Computed values

compound; space group; system; theory; remark; result; experimental value
In7N3Sb4; R3; -; DFT (PBEsol); -; formation energy per atom 0.12 eV atom⁻¹; -
HfGe2SiO8; Pmmn; -; TPSS; -; calculated direct gap E_g,dir 2.228 eV; -
La12ZnSi5; Immm; -; r2SCAN meta-GGA; -; DOS at the Fermi level 0.92 per eV per atom; -
CaPb2O2Cl2; C2/m; -; r²SCAN+rVV10; -; "distance to the convex hull 0.0 meV/atom; atomisation energy per atom 4.39 eV atom⁻¹; mass density 5.94 g/cc; formation energy with SOC -1.920 eV atom⁻¹"; -
YIn2F4; I4/mmm; -; r2SCAN meta-GGA; -; "V_zz at the Y nucleus 0.23 ×10²¹ V/m²; quadrupole asymmetry parameter for yttrium 0.00; V_zz at the In nucleus 10.9 ×10²¹ V/m²; quadrupole asymmetry parameter for indium 0.00; absolute value of eQV_zz/h at the indium nucleus 204 MHz; highest zero-field quadrupole resonance frequency of the In nuclei 34.0 MHz"; -
CrFeGaC; P-3m1; -; r2SCAN meta-GGA; -; bulk modulus B_0 160 GPa; -
copper aluminium ditelluride (CuAlTe2); I-42d; ε_biax = -1.5% in the (100) plane; HSE06 hybrid DFT; -; "calculated direct gap E_g,dir 2.269 eV; strain energy E_s 2.897 meV/atom; average in-plane normal stress (+ tensile, − compressive) -1.136 GPa"; unstrained CuAlTe2 (chalcopyrite, I-42d): band gap = 2.06 eV (300 K)
Mg3Cd2ZnTe6; P3m1; -; r2SCAN meta-GGA; -; "softest optical mode frequency at q = 0 (negative if unstable) 20.95 cm^-1; average κ_L at 300 K 4.616 W/(m K); basal-plane (⊥ c) lattice thermal conductivity at T = 300 K 5.401 W/(m K); mean phonon thermal conductivity κ_ph at 300 K, excluding phonon-isotope scattering 4.744 W/(m K)"; -
In2Al5Sb6As; R3m; -; LAK; doubtful: the gap is so narrow that the bands may be inverted; electron effective mass 0.13 mₑ; -
TbYCuInC; Pmmm; 3 + 3 superlattice; HSE12s; -; magnetic moment per atom 1.25 μB/atom; -
C6H12Cl2CuN4O4; P21/c; -; r²SCAN+rVV10 shifted to the HSE06 gap; -; "RI at 589 nm (54° from the c axis) 1.54; b-axis refractive index at 589 nm 1.67; 589 nm refractive index along an indicatrix axis inclined at 25° to a 1.76"; -
Au2Al2SeS3; C2; constrained to the Ag2Al2SeS3 lattice; r2SCAN meta-GGA; -; bulk modulus B_0 34 GPa; -
BiIn2Te4; P4/nnc; -; r²SCAN+rVV10; -; "√⟨u²⟩ per Cartesian component for Bi at 298 K 0.137 Å; √⟨u²⟩ per Cartesian component for In at 298 K 0.136 Å; √⟨u²⟩ per Cartesian component for Te at 298 K 0.132 Å"; -
Y3Pd2Ag3; P-62m; -; r2SCAN meta-GGA; -; "average atomic basin volume of yttrium from Bader analysis 15.7 Å³; average atomic basin volume of palladium from Bader analysis 25.1 Å³; average atomic basin volume of silver from Bader analysis 25.6 Å³"; -
I41/amd Sn(110) on P21/c Mg3P2O8(011); -; -; r²SCAN+rVV10 with HSE06 band edges; this method failed a lab check: a barrier's change between two metals on one substrate; "barrier height Φ_Bn 2.78 eV; barrier height Φ_Bp 4.46 eV"; -
Ca4Ta2O9; P21/c; calcium on the tantalum site, at (0.33, 0.51, 0.16), Wyckoff 4e, for the growth condition that minimizes the defect's E_f; r²SCAN with HSE06 band edges; -; "ΔE_f(q = +2) with the Fermi energy at the VBM 1.34 eV; ΔE_f(q = 0) with the Fermi energy at the VBM 4.31 eV; ΔE_f(q = -1) with the Fermi energy at the VBM 5.77 eV; ΔE_f(q = -2) with the Fermi energy at the VBM 8.12 eV; ΔE_f(q = -3) with the Fermi energy at the VBM 10.29 eV"; -
Cu6TaNbS8; P-4m2; -; r²SCAN shifted to the HSE06 gap; -; "calculated absorption onset energy minus bandgap 0.50 eV; direct absorption onset at α = 10 μm⁻¹ 3.34 eV; coefficient of direct absorption for 589 nm light 0.00 per μm; ideal solar cell efficiency for a 0.5 μm thick absorber with direct absorption only 3.1 %"; -
NiAs-type lanthanum monoiodide; -; -; r²SCAN+rVV10; -; average volume per atom 32.8 Å³ per atom; volume = 32.46 Å³/atom (diffraction)
Y3NbFe8; R3m; -; r2SCAN meta-GGA; -; bulk modulus B_0 113 GPa; -
Na2SrSnI6; R3; neutral Na vacancy (site 1 of 2), 40-atom cell, from the pure elements; r2SCAN meta-GGA; -; formation enthalpy 3.49 eV; -
orthorhombic silicon(IV) sulfide; -; -; r²SCAN+D3(BJ); -; "cell parameter a 5.489 Å; b lattice parameter 9.575 Å; lattice constant c 5.512 Å; mass density 2.114 g/cc; mean nearest-neighbour (NN) spacing 2.128 Å; smallest first-neighbour distance of silicon 2.128 Å"; a = 5.564 Å (structure determination, on the paper's own axes), density = 2020 kg/m³ (298 K)
(010) BaCaZnAs2 surface; Cmc21; film thickness 8.5 Å; HSE06 hybrid DFT; -; E_vac − E_CBM 1.47 eV; -
Ba2CaO3; C2/c; -; r²SCAN+D4; -; average volume per atom 20.1 Å³ per atom; -
Li5ScSn6; P2/m; -; r2SCAN meta-GGA; -; formation energy per atom -0.38 eV atom⁻¹; -
sillenite-type Bi12TiO20; -; neutral titanium monovacancy, Ti-rich conditions; r2SCAN meta-GGA; -; formation enthalpy 11.68 eV; -
monoclinic HfO2; P21/c; S on O's site next to Ta on Hf's site; r2SCAN meta-GGA; "some electrons of S_O–Ta_Hf(-2) may be the host's own; a level of S_O–Ta_Hf may be missing"; (-/2-) CTL above the VBM 4.74 eV; -
Sr4Fe4O11; Pnnm; -; r²SCAN+U; -; "distance to the convex hull 26 meV/atom; mass density 5.34 g/cc"; -
ZrGe2S2Se4; C2; -; rVV10; -; "mass density 4.760 g/cc; mean nearest-neighbour (NN) spacing 2.565 Å; cell parameter a 6.499 Å; b lattice parameter 11.28 Å; lattice constant c 5.877 Å; conventional unit cell angle β 93.02 deg"; -
C2/m Ga2O3(100) on F-43m CdS(100); -; -; r²SCAN+rVV10; -; "interfacial work of separation 0.55 J/m2; closest atomic contact across the interface 2.35 Å; interface dipole 0.10 eV"; -
TaMn2Pt8; C2/m; -; r2SCAN meta-GGA; -; "average QTAIM charge of Ta 1.87 e; average QTAIM charge of Mn 1.03 e; average QTAIM charge of Pt -0.49 e"; -
TaW3S8; P-6m2; -; GFN1-xTB (tight binding); doubtful: it relaxed to a cell whose proportions differ from the given one's by over 8%; "electronic DOS in a window of about ±0.4 eV centered on the Fermi energy 0.287 states/eV per atom; G_H 29.96 GPa; Hill Young's modulus E_H 77.46 GPa; C11 190.8 GPa; C12 42.97 GPa; C13 14.37 GPa"; -
dipotassium ditungstate (K2W2O7); P21/c; -; r2SCAN meta-GGA; -; "Pugh's ratio B/G 1.85; longitudinal wave speed c_L 4.23 km s⁻¹; transverse sound velocity 2.37 km s⁻¹; Debye sound velocity v_D 2.63 km s⁻¹; θ_D 321 K; minimum lattice contribution to the thermal conductivity 0.84 W/(m K)"; -